{"compound": "NaLiZn2Br6", "space_group": "C2/c, no. 15", "method": "r²SCAN+rVV10", "energy above hull [meV/atom]": 22, "cohesive energy [eV/atom]": 2.79, "density [g/cm³]": 3.97}
{"compound": "zinc-blende GaN", "space_group": "F-43m", "system": "+1.6% uniaxial strain along [110], other dimensions held", "measured": "unstrained GaN (wurtzite, P63mc): hole mass 0.8 m_e", "method": "DFT (PBEsol)", "hole mass (harmonic mean over directions) [m_e]": 0.352, "energy relative to the unstrained cell [meV/atom]": 3.184, "uniaxial stress, positive in tension [GPa]": 5.527}
{"compound": "Na2PtC2", "space_group": "P-3m1, no. 164", "method": "r²SCAN shifted to the HSE06 gap", "refractive index at 589 nm (across c)": 2.51, "refractive index at 589 nm (along c)": 3.16}
{"compound": "α-BaZn2As2", "space_group": "Pnma", "measured": "BaZn2As2 (tetragonal ThCr2Si2-type (beta), I4/mmm): band gap 0.23 eV (ceramic, four-probe dc conductivity)", "method": "HSE06 hybrid DFT", "calculated band gap [eV]": 0.84}
{"compound": "In2Al2P3As", "space_group": "Cm", "system": "Se substituting for As, 1 in 4", "method": "HSE06 hybrid DFT", "calculated widest gap near the Fermi level [eV]": 1.885, "calculated gap between filled and empty levels [eV]": 0.000}
{"compound": "SrTiN2O8", "space_group": "C2/c, no. 15", "method": "SevenNet-0+D3(BJ) (machine-learned potential)", "remark": "without LO-TO splitting", "highest zone-center phonon [cm⁻¹]": 1088}
{"compound": "Ni3Ru2Pt4", "space_group": "C2/m", "method": "r2SCAN meta-GGA", "sizes of spin moments (with spin-orbit coupling, Ni) [μB]": 0.72, "sizes of spin moments (with spin-orbit coupling, Ru) [μB]": 0.88, "sizes of spin moments (with spin-orbit coupling, Pt) [μB]": 0.16, "net spin moment (with spin-orbit coupling) [μB per formula unit]": 4.42}
{"compound": "Sr2TaPt7P3", "space_group": "I-4m2", "method": "r2SCAN meta-GGA", "reflectance (450 nm) [%]": 47, "reflectance (550 nm) [%]": 47, "reflectance (633 nm) [%]": 49, "reflectance (650 nm) [%]": 50}